First-principles data

## orthorhombic GdRu2Si (Cmcm)
r²SCAN results
volume per atom: 18.0 Å³ per atom

## AlB2-type lutetium diboride (P6/mmm)
PET-OMAD-S (machine-learned potential) results
volume per atom: 10.9 Å³ per atom
experiment: volume 11.26 Å³/atom (diffraction)

## orthorhombic TlPbBiF6 (Imm2)
r²SCAN results
volume per atom: 17.6 Å³ per atom

## wurtzite GaN (P63mc), -1% uniaxial strain along [0001]
LDA results
volume per atom: 11.1 Å³ per atom
experiment: unstrained GaN (P63mc): volume 11.52 Å³/atom (diffraction)

## ferroelectric LiNbO3 (R3c)
HSE results
volume per atom: 10.5 Å³ per atom
experiment: volume 10.63 Å³/atom (293 K, diffraction)

## hexagonal TaAl5 (P6_322)
LDA results
volume per atom: 15.6 Å³ per atom

## orthorhombic Zr2PdN (Cmcm)
r²SCAN results
volume per atom: 15.5 Å³ per atom

## orthorhombic ordered Si0.5Ge0.5 (Pmma)
GGA-PBEsol results
volume per atom: 21.3 Å³ per atom